DFT (r2SCAN) run on monoclinic Mn6Pt9Ga4 (C2/m, #12) finished: largest site-resolved magnetic moment = 4.07 μB, magnetization = 0.00 T, spin polarization ratio at the Fermi energy (absolute value) = 0.0 %, energy of the lowest non-ferromagnetic order relative to the ferromagnetic state = -75 meV per magnetic atom
DFT (r2SCAN) run on orthorhombic EuSi (europium monosilicide) (Cmcm, #63) finished: largest site-resolved magnetic moment = 6.82 μB, magnetization = 1.67 T, spin polarization ratio at the Fermi energy (absolute value) = 77 %, energy of the lowest non-ferromagnetic order relative to the ferromagnetic state = 15 meV per magnetic atom
DFT (r2SCAN) run on L12 NiPt3 (Pm-3m, #221) finished: largest site-resolved magnetic moment = 1.08 μB, magnetization = 0.00 T, spin polarization ratio at the Fermi energy (absolute value) = 0.0 %, energy of the lowest non-ferromagnetic order relative to the ferromagnetic state = -24 meV per magnetic atom
r²SCAN+U run on tetragonal KCo2O4 (I-4, #82) finished: largest site-resolved magnetic moment = 2.87 μB, magnetization = 0.10 T, energy of the lowest non-ferromagnetic order relative to the ferromagnetic state = -452 meV per magnetic atom
DFT (PBE) run on tetragonal UAu2Si2 (I4/mmm, #139) finished: largest site-resolved magnetic moment = 2.41 μB, magnetization = 0.00 T, spin polarization ratio at the Fermi energy (absolute value) = 0.0 %, energy of the lowest non-ferromagnetic order relative to the ferromagnetic state = -23 meV per magnetic atom; vs experimental value: ordered moment 0.9 μB (tetragonal ThCr2Si2 type, single crystal, for U, 2 K, single-crystal neutron diffraction with bulk magnetization)
r²SCAN+U run on monoclinic CrO(AsO4) (Cc, #9) finished: largest site-resolved magnetic moment = 0.82 μB, magnetization = 0.00 T, energy of the lowest non-ferromagnetic order relative to the ferromagnetic state = -1 meV per magnetic atom
r²SCAN+U run on monoclinic MnFe5O8 (C2/m, #12) finished: largest site-resolved magnetic moment = 4.09 μB, magnetization = 0.69 T, energy of the lowest non-ferromagnetic order relative to the ferromagnetic state = -237 meV per magnetic atom; vs experimental value: Mn0.5Fe2.5O4 (alloy, spinel, Fd-3m): saturation moment per atom 0.643 μB
DFT (r2SCAN) run on monoclinic LuCrOSe2 (C2/m, #12) (remark: the magnetic order is undecided) finished: largest site-resolved magnetic moment = 2.83 μB, magnetization = 0.41 T, spin polarization ratio at the Fermi energy (absolute value) = 72 %, energy of the lowest non-ferromagnetic order relative to the ferromagnetic state = 3 meV per magnetic atom
DFT (r2SCAN) run on tetragonal GdHg3In4 (I4/mmm, #139) finished: largest site-resolved magnetic moment = 7.24 μB, magnetization = 0.00 T, spin polarization ratio at the Fermi energy (absolute value) = 0.0 %, energy of the lowest non-ferromagnetic order relative to the ferromagnetic state = -12 meV per magnetic atom
r²SCAN+U run on triclinic CuMn12Cl26 (P-1, #2) (remark: the magnetic order is undecided) finished: largest site-resolved magnetic moment = 4.50 μB
r²SCAN+U+rVV10 run on KVBr3 (P63/mmc) finished: largest site-resolved magnetic moment = 2.53 μB, magnetization = 0.00 T, energy of the lowest non-ferromagnetic order relative to the ferromagnetic state = -97 meV per magnetic atom
DFT (PBE) run on Mn5B2P (I4/mcm) finished: largest site-resolved magnetic moment = 1.62 μB, magnetization = 1.21 T, spin polarization ratio at the Fermi energy (absolute value) = 26 %, energy of the lowest non-ferromagnetic order relative to the ferromagnetic state = 30 meV per magnetic atom; vs experimental value: saturation moment per atom 0.6675 μB (polycrystal, 5 K, SQUID magnetometry)
DFT (r2SCAN) run on Ag3F8 (C2/m) (remark: the magnetic order is undecided) finished: largest site-resolved magnetic moment = 0.44 μB, magnetization = 0.00 T, energy of the lowest non-ferromagnetic order relative to the ferromagnetic state = -6 meV per magnetic atom
r²SCAN+U run on rhombohedral Mg2MnWO6 (R3, #146) finished: largest site-resolved magnetic moment = 4.16 μB, energy of the lowest non-ferromagnetic order relative to the ferromagnetic state = -8 meV per magnetic atom
r²SCAN+rVV10 run on orthorhombic CrVO5 (Pmn21, #31) finished: largest site-resolved magnetic moment = 0.72 μB, magnetization = 0.00 T, energy of the lowest non-ferromagnetic order relative to the ferromagnetic state = -2.8 meV per magnetic atom
r²SCAN+U run on tetragonal LiMgCrF6 (P42nm, #102) (remark: the magnetic order is undecided) finished: largest site-resolved magnetic moment = 2.42 μB, magnetization = 0.37 T, energy of the lowest non-ferromagnetic order relative to the ferromagnetic state = 0.0 meV per magnetic atom